First-principles data

[LDA] Co4RuNb [No. 216], +1.5% equibiaxial strain in (111) (remark: doubtful): atomic volume = 11.7 A^3/atom
[PET-OMAD-S (machine-learned potential)] Y3GaO6 [Cmc21], at 10 GPa: atomic volume = 12.3 A^3/atom
[r2SCAN] CuAuLaCa [No. 38]: atomic volume = 25.5 A^3/atom
[r2SCAN] Co2FeTi3 [No. 164]: atomic volume = 13.3 A^3/atom
[r2SCAN] ordered Mg2Ge0.5Si0.5 [No. 166]: atomic volume = 21.4 A^3/atom
[PET-OMAD-S (machine-learned potential)] Pb2Sn2MgS5 [R3m]: atomic volume = 23.2 A^3/atom
[r2SCAN] ZnCu6Rh [No. 187]: atomic volume = 12.0 A^3/atom
[MACE-MPA-0 (machine-learned potential)] FeSi2 [C2/m]: atomic volume = 12.0 A^3/atom [measured: FeSi2 (P4/mmm): volume = 12.88 Å³/atom (diffraction)]
[MACE-MPA-0 (machine-learned potential)] ordered RbSbTe0.5Se1.5 [No. 1]: atomic volume = 40.1 A^3/atom
[r2SCAN] B2NP [No. 31]: atomic volume = 8.7 A^3/atom
[r2SCAN] OsLaSrO6 [No. 163]: atomic volume = 15.6 A^3/atom
[r2SCAN+U] VMg4O5 [No. 87]: atomic volume = 9.5 A^3/atom